When orthorhombic BaAg$_2$SnS$_4$ (I222, no. 23) is calculated with PBE0, the volume is 25.6 Å3/atom. In experiments on BaAg2SnS4 (I222), the volume is 24.78 Å³/atom (diffraction). We ran r2SCAN+rVV10 on Cu$_3$Sn(100) (Pmmn) on Gd$_3$GaO$_6$(110) (Cmc2$_1$) and found that its shortest nearest-neighbor distance across the interface is 2.07 Å and its interface dipole is 1.65 eV. We ran HISS on the (010) surface of MgSnO2 (Ama2) (9.3 Å film) (remark: doubtful: it includes the strain energy of another functional's geometry) and found that its surface formation energy is 0.89 J/m². When a Sc vacancy in orthorhombic Sr$_2$ScGaO$_5$ (Ima2, no. 46) is calculated with r2SCAN with HSE06 band edges, the transition level ε(2−/3−) measured from the VBM is 1.74 eV and the transition level ε(2−/3−) measured down from the CBM is 2.76 eV.